DFT results

MACE-MPA-0 (machine-learned potential) predicts that AlB2-type NbB<sub>2</sub> (space group P6/mmm, no. 191) (under uniaxial strain of -1% in the [0001] direction) has a lowest ω<sub>opt</sub>(Γ) (< 0 if imaginary) of 360.1 cm-1. PBE predicts that TaNbC<sub>2</sub> (space group P4/mmm, no. 123) has a lowest ω<sub>opt</sub>(Γ) (< 0 if imaginary) of 174.0 cm-1. GFN1-xTB (tight binding) gives B<sub>2</sub>NP (space group I-42d, no. 122) a lowest ω<sub>opt</sub>(Γ) (< 0 if imaginary) of 377.9 cm-1. LDA predicts that L21 ScPd<sub>2</sub>In has a lowest ω<sub>opt</sub>(Γ) (< 0 if imaginary) of 99.98 cm-1. PBEsol gives cuprite (Cu<sub>2</sub>O) (under 4 GPa pressure) a lowest ω<sub>opt</sub>(Γ) (< 0 if imaginary) of 60.67 cm-1. GFN1-xTB (tight binding) gives InGaP<sub>2</sub> (space group P3m1, no. 156) (+4.5% biaxial strain parallel to (0001)) a lowest ω<sub>opt</sub>(Γ) (< 0 if imaginary) of 43.00 cm-1. PBEsol predicts that WMoN<sub>2</sub> (space group P3m1, no. 156) has a lowest ω<sub>opt</sub>(Γ) (< 0 if imaginary) of 91.69 cm-1. PBEsol gives AsAlNP (space group Pmm2) a lowest ω<sub>opt</sub>(Γ) (< 0 if imaginary) of -225.0 cm-1. PET-OMat-S (machine-learned potential) gives hexagonal ZnS a lowest ω<sub>opt</sub>(Γ) (< 0 if imaginary) of 75.73 cm-1. SevenNet-0 (machine-learned potential) gives YHF2 (space group P4/mmm) a lowest ω<sub>opt</sub>(Γ) (< 0 if imaginary) of 92.44 cm-1. PBEsol gives CaCuN (space group P6<sub>3</sub>/mmc, no. 194) a lowest ω<sub>opt</sub>(Γ) (< 0 if imaginary) of 108.8 cm-1. PBEsol predicts that VMoN<sub>2</sub> (space group Imm2, no. 44) has a lowest ω<sub>opt</sub>(Γ) (< 0 if imaginary) of 272.9 cm-1, an electron-phonon interaction constant lambda of 0.358 and a mean free path l<sub>e</sub> of conduction electrons at room temperature of 7.773 nm. MACE-MPA-0 (machine-learned potential) predicts that PdCuSn<sub>2</sub> (space group P-3m1, no. 164) has a lowest ω<sub>opt</sub>(Γ) (< 0 if imaginary) of 103.7 cm-1. r2SCAN predicts that hcp Mg (space group P6<sub>3</sub>/mmc, no. 194) (+1.5% biaxial strain parallel to (0001)) has a lowest ω<sub>opt</sub>(Γ) (< 0 if imaginary) of 136.3 cm-1, an ab-plane electron-phonon resistivity at room temperature of 4.519 micro-ohm cm, a ρ<sub>c</sub> (phonon-limited, 300 K) of 4.168 micro-ohm cm, an electron-phonon interaction constant lambda of 0.243 and a mean free path l<sub>e</sub> of conduction electrons at room temperature of 25.62 nm. In the lab, unstrained Mg (P63/mmc) shows a resistivity of 4.55 μΩ cm (single crystal, in the basal plane, 298 K) and a resistivity of 3.78 μΩ cm (single crystal, along c, 293 K). In the lab, unstrained Mg (hcp, P63/mmc) shows an electron–phonon coupling constant of 0.29 (tunnelling, proximity tunnel effect). PBEsol predicts that ZnTeO<sub>4</sub> (space group P2/c, no. 13) has a lowest ω<sub>opt</sub>(Γ) (< 0 if imaginary) of 113.4 cm-1. r2SCAN predicts that hcp Y (space group P6<sub>3</sub>/mmc, no. 194) has a lowest ω<sub>opt</sub>(Γ) (< 0 if imaginary) of 87.33 cm-1, an ab-plane electron-phonon resistivity at room temperature of 89.55 micro-ohm cm, a ρ<sub>c</sub> (phonon-limited, 300 K) of 36.39 micro-ohm cm, an electron-phonon interaction constant lambda of 0.710 and a mean free path l<sub>e</sub> of conduction electrons at room temperature of 1.990 nm. In the lab, it shows a resistivity of 72.5 μΩ cm (single crystal, in the basal plane, 298 K), a resistivity of 35 μΩ cm (hexagonal, along c) and an electron–phonon coupling constant of 0.3 (α). LDA gives B1 ZrC (+3% biaxial strain parallel to (001)) a lowest ω<sub>opt</sub>(Γ) (< 0 if imaginary) of 360.8 cm-1. PBEsol gives ScPt2Ga (space group Fm-3m) a lowest ω<sub>opt</sub>(Γ) (< 0 if imaginary) of 61.78 cm-1. PBE predicts that VW<sub>2</sub>N<sub>3</sub> (space group Amm2, no. 38) has a lowest ω<sub>opt</sub>(Γ) (< 0 if imaginary) of 107.0 cm-1. PBEsol predicts that rock-salt HfC (under uniaxial strain of +1.5% in the [001] direction) has a lowest ω<sub>opt</sub>(Γ) (< 0 if imaginary) of 407.3 cm-1, an ab-plane electron-phonon resistivity at room temperature of 13.81 micro-ohm cm, a ρ<sub>c</sub> (phonon-limited, 300 K) of 14.93 micro-ohm cm, an electron-phonon interaction constant lambda of 0.186 and a mean free path l<sub>e</sub> of conduction electrons at room temperature of 22.72 nm. In the lab, unstrained HfC (Fm-3m) shows a resistivity of 37 μΩ cm (295 K, handbook value). In the lab, unstrained HfC (cubic (A1), Fm-3m) shows a resistivity of 37 μΩ cm. PET-MAD-S 1.6 (machine-learned potential) gives GaCu2 (space group I4/mmm) a lowest ω<sub>opt</sub>(Γ) (< 0 if imaginary) of 167.3 cm-1. PBEsol predicts that AuSn<sub>3</sub> (space group Pm-3m, no. 221) has a lowest ω<sub>opt</sub>(Γ) (< 0 if imaginary) of 14.52 cm-1. PET-OMAD-S (machine-learned potential) gives YAg<sub>2</sub>Sn (space group Fm-3m, no. 225) a lowest ω<sub>opt</sub>(Γ) (< 0 if imaginary) of 95.63 cm-1. MACE-MPA-0+D3(BJ) (machine-learned potential) gives SnCO<sub>4</sub> (space group C2, no. 5) a lowest ω<sub>opt</sub>(Γ) (< 0 if imaginary) of 65.33 cm-1.